Task: estimate the evGW0@r2SCAN result for monoclinic AgCNS (ε_[100] = -3%, uniaxial).
Answer: calculated VBM–CBM gap 4.0 eV
Experiment gives AgCNS (C2/c) a band gap of 3.4 eV (powder, nanostructure, diffuse reflectance).

Task: estimate the HSE06 result for RbZn(SO4)Cl in P21/c.
Answer: calculated VBM–CBM gap 6.6 eV

Task: estimate the M06-HF result for In2AlN3 in I-4m2.
Answer: calculated VBM–CBM gap 7.8 eV

Task: estimate the r²SCAN result for GaCu<sub>2</sub>Se<sub>3</sub> in Imm2.
Answer: calculated VBM–CBM gap 0.0 eV

Task: estimate the r²SCAN result for Pt<sub>5</sub>SrAs<sub>2</sub> in Immm.
Answer: calculated VBM–CBM gap 0.0 eV

Task: estimate the r2SCAN+rVV10 result for InRb<sub>2</sub>Ge<sub>4</sub>As<sub>7</sub> in Pmn2<sub>1</sub>.
Answer: calculated VBM–CBM gap 0.0 eV

Task: estimate the HSE06+D3(BJ) result for 3R-NbSe<sub>2</sub> (+1% equibiaxial strain in (0001)).
Answer: calculated VBM–CBM gap 0.0 eV
Experiment gives unstrained NbSe2 (P63/mmc) a band gap of 0 eV (a metal, no gap).

Task: estimate the r²SCAN result for InTiRh<sub>2</sub> in I4/mmm.
Answer: calculated VBM–CBM gap 0.0 eV

Q: What does HSE06 give for CuBiAgF<sub>6</sub> in C2/c?
A: The calculated VBM–CBM gap is 3.4 eV.

Q: What does r²SCAN give for Mg3Sb2 in P-3m1?
A: The calculated VBM–CBM gap is 0.6 eV.
Experimentally, it has a band gap of 0.82 eV (hexagonal).

Task: estimate the LDA result for NbHf<sub>2</sub>Se<sub>2</sub>Te<sub>4</sub> in P3m1 (ε_[11-20] = +1.5%, uniaxial).
Answer: calculated VBM–CBM gap 0.0 eV

Q: What does HSE06 give for Cs2HgSiSe4 in I-4?
A: The calculated VBM–CBM gap is 2.4 eV.

Task: estimate the HSE06 result for SrCa₃GeSi₃ in Pmm2.
Answer: calculated VBM–CBM gap 0.0 eV

Q: What does r²SCAN give for SrCdO₂ in I4₁/amd, no. 141?
A: The calculated VBM–CBM gap is 1.9 eV.

Task: estimate the HSE06 result for La<sub>6</sub>SbAs<sub>2</sub>P<sub>3</sub> in C2/m.
Answer: calculated VBM–CBM gap 0.0 eV

Task: estimate the r2SCAN+rVV10 result for Ta<sub>2</sub>Cr<sub>2</sub>O<sub>11</sub> in R-3m.
Answer: calculated VBM–CBM gap 2.2 eV

Q: What does HSE06 give for GaTlSe<sub>2</sub> in Pmn2<sub>1</sub>?
A: The calculated VBM–CBM gap is 0.9 eV.
In the lab, GaTlSe2 (monoclinic, C2/c) shows a band gap of 1.95 eV (indirect).

Q: What does HSE06 give for AlCoRh<sub>2</sub> in P4/mmm?
A: The calculated VBM–CBM gap is 0.0 eV.

Task: estimate the HSE06 result for RuTl<sub>2</sub>BrCl<sub>5</sub> in Fmm2.
Answer: calculated VBM–CBM gap 1.4 eV

Q: What does LDA give for MgCd3Te4 in P-4m2?
A: The calculated VBM–CBM gap is 1.0 eV.

Q: What does HSE06 give for AlBaBrCl<sub>4</sub> in C2/m?
A: The calculated VBM–CBM gap is 5.4 eV.

Task: estimate the LAK result for Cd8SeTe7 in Pmm2.
Answer: calculated VBM–CBM gap 1.2 eV

Q: What does HSE06 give for FrSn2Cl5 in I4/mcm?
A: The calculated VBM–CBM gap is 3.9 eV.

Q: What does HSE06 give for Al3Sn2F17 in Cm?
A: The calculated VBM–CBM gap is 6.0 eV.